Computed values

When K3Cu2InF9 (C2/m) is calculated with DFT (r2SCAN), the average volume per atom is 14.5 Å3/atom.

When Pb3SnS4 (Amm2) is calculated with DFT (r2SCAN), the average volume per atom is 26.1 Å3/atom.

We ran r2SCAN+D3(BJ) on C8H6Br4 (P-1) (at 6 GPa) and found that its average volume per atom is 11.4 Å3/atom. As measured, C8H6Br4 (P-1) at ambient pressure has a volume of 14.70 Å³/atom (100 K, diffraction).

When ordered Sn0.5Ge1.5C (P3m1) ((0001) biaxial strain, ε = -1.6%) is calculated with PET-OMAD-S (machine-learned potential), the average volume per atom is 16.3 Å3/atom.

We ran DFT (r2SCAN) on In3N2P (I-4m2) and found that its average volume per atom is 18.5 Å3/atom.

When ordered Mg0.2Zn0.8S0.6Se0.4 (R3m) ([1-100] axis strained uniaxially by +3.6%) is calculated with OFR2, the average volume per atom is 21.3 Å3/atom.

We ran r2SCAN+D3(BJ) on ordered MoSSe0.5Te0.5 (Cm) ((100) biaxial strain, ε = +2%) and found that its average volume per atom is 20.7 Å3/atom.

We ran DFT-LDA on TiSiO4 (Cmmm) and found that its average volume per atom is 8.9 Å3/atom.

When Ba2HgTe2F2 (P-4m2) is calculated with r2SCAN+rVV10, the average volume per atom is 27.8 Å3/atom.

We ran DFT (r2SCAN) on Sr2Pd2Zn (Immm) and found that its average volume per atom is 24.0 Å3/atom.

We ran DFT (r2SCAN) on LaNiSb (P63/mmc) and found that its average volume per atom is 23.8 Å3/atom.

We ran DFT (r2SCAN) on Sc5MgPd6 (Immm) and found that its average volume per atom is 17.6 Å3/atom.

We ran DFT (r2SCAN) on Sc3AlN4 (Pm-3m) (at 2 GPa) and found that its average volume per atom is 10.7 Å3/atom.

When VPt3Zn2 (P4/mmm) is calculated with DFT (PBEsol), the average volume per atom is 13.9 Å3/atom.

When Hf2NbC3 (P-3m1) is calculated with DFT (r2SCAN), the average volume per atom is 12.0 Å3/atom.

We ran r2SCAN+rVV10+SOC on NbCu6Al5 (Cmmm) and found that its average volume per atom is 13.3 Å3/atom.

When dihafnium sulfide (P63/mmc) ((10-10) biaxial strain, ε = -2.4%) is calculated with DFT-LDA, the average volume per atom is 18.0 Å3/atom.

When ScZr2Rh5 (Pbam) is calculated with DFT (r2SCAN), the average volume per atom is 16.1 Å3/atom.

We ran DFT (r2SCAN) on BaPtRhO6 (P312) and found that its average volume per atom is 15.2 Å3/atom.

When Sn2MoS2 (Amm2) is calculated with vdW-DF-cx, the average volume per atom is 21.4 Å3/atom.

When titanium(I) fluoride (R-3m) ((0001) biaxial strain, ε = +2%) is calculated with HSE06+D3(BJ), the average volume per atom is 12.8 Å3/atom.

When Yb2PtGe6 (Amm2) is calculated with DFT (r2SCAN), the average volume per atom is 20.2 Å3/atom.

When InZr3F13 (R-3m) is calculated with r2SCAN+rVV10, the average volume per atom is 14.5 Å3/atom.

When AgHg2GaTe4 (I-42m) (+1.2% biaxial strain in the (001) plane) is calculated with PET-OMAD-S+D3(BJ) (machine-learned potential), the average volume per atom is 31.2 Å3/atom.